DFT results

r2SCAN+rVV10 gives Cd3LiCsTe4 (R3m, no. 160) a net spin moment of 0.0 Bohr magnetons per atom.
r2SCAN predicts that Hg2ZnS3 (P3m1) has a density of 6.539 g cm⁻³, an average nearest-neighbour interatomic distance of 2.440 Å, an a-axis length of 4.046 Å, a c-axis length of 10.08 Å and a S-site bond length averaged over the 4 nearest neighbours of 2.496 Å.
When Cs2PtCl6 (Fm-3m) is measured, the volume is 29.41 Å³/atom (diffraction). r2SCAN predicts that vacancy-ordered double perovskite Cs2PtCl6 (Fm-3m) has an average volume per atom of 30 A^3/atom.
r2SCAN gives NbLiTe2 (P21/m, no. 11) an E_form of -0.8 eV per atom.
PBEsol predicts that IrRhNiAl3 (P4mm) has a density of 9.414 g cm⁻³, an average nearest-neighbour interatomic distance of 2.536 Å, an a-axis length of 2.956 Å, a c-axis length of 8.777 Å and a Rh-site bond length averaged over the 14 nearest neighbours of 2.734 Å.
r2SCAN gives Mn2Cs5O6 (C2/m, no. 12) an E_form of -1.7 eV per atom.
r2SCAN gives CdInGaSe4 (I-4) a bulk modulus of 34 GPa.
r2SCAN gives half-Heusler TiIrAs (F-43m) a net spin moment of 0.0 Bohr magnetons per atom.